Formula & Symmetry & System & Functional & Bulk modulus B [GPa] & experiment \\
\hline
ferroelectric LiNbO3 & R3c & at 16 GPa & PBEsol & 179 & LiNbO3 (R3c) at ambient pressure: bulk modulus = 112 GPa \\
LiGeBO$_4$ & I$\bar{4}$, No. 82 & - & r2SCAN+rVV10 & 101 & - \\
K$_2$NaMoF$_6$ & Fm$\bar{3}$m, No. 225 & - & r2SCAN & 49 & - \\
CoCuGa3 & P4mm & - & r2SCAN & 122 & - \\
KTa(AsO$_4$)$_2$ & R$\bar{3}$, No. 148 & - & r2SCAN & 17 & - \\
Ga$_3$BP$_4$ & P$\bar{4}$3m, No. 215 & - & PET-OMAD-S (machine-learned potential) & 96 & - \\
LiLaAl2B6 & I4/mmm & - & PBE & 117 & - \\
B2AsBi & P-4m2 & - & PBEsol & 106 & - \\
Nb$_3$CN & R3m, No. 160 & - & PBEsol & 269 & - \\
EuB$_2$O$_4$ & Fdd2, No. 43 & - & r2SCAN & 76 & - \\
Ge3Si & P-4m2 & - & PBEsol & 75 & - \\
rock-salt NaCl & Fm$\bar{3}$m, No. 225 & at 2 GPa & PBEsol & 36 & NaCl (Fm-3m) at ambient pressure: bulk modulus = 24.3 GPa \\
CsAuF$_6$ & R$\bar{3}$, No. 148 & - & r2SCAN & 15 & - \\
ordered HgSe$_{0.5}$Te$_{0.5}$ & R3m, No. 160 & - & PBEsol & 46 & - \\
HfAl$_2$ & P6/mmm, No. 191 & - & PET-MAD-S 1.6 (machine-learned potential) & 118 & - \\
antifluorite Li$_2$Te & Fm$\bar{3}$m, No. 225 & - & PET-OMAD-S (machine-learned potential) & 28 & - \\
D022 NbAl3 & I4/mmm & - & r2SCAN & 136 & - \\
ScPtGa & Pnma, No. 62 & - & r2SCAN & 135 & - \\
Ca$_2$AlSi$_2$ & Cmcm, No. 63 & - & r2SCAN & 57 & - \\
K$_2$MgI$_4$ & I4/mmm, No. 139 & - & PBEsol & 15 & - \\
RbBa$_2$Ta$_3$O$_{10}$ & P4/mmm, No. 123 & - & r2SCAN+rVV10 & 108 & - \\
α-Sn & Fd-3m & +1% biaxial strain in the (001) plane & PBEsol & 40 & unstrained Sn (diamond cubic (alpha), Fd-3m): bulk modulus = 43 GPa \\
TaVMoP$_3$ & P$\bar{6}$, No. 174 & - & PBEsol & 212 & - \\
AuAgLi$_2$ & Fm$\bar{3}$m, No. 225 & on the lattice of AuAgZn2 & PBEsol & 48 & - \\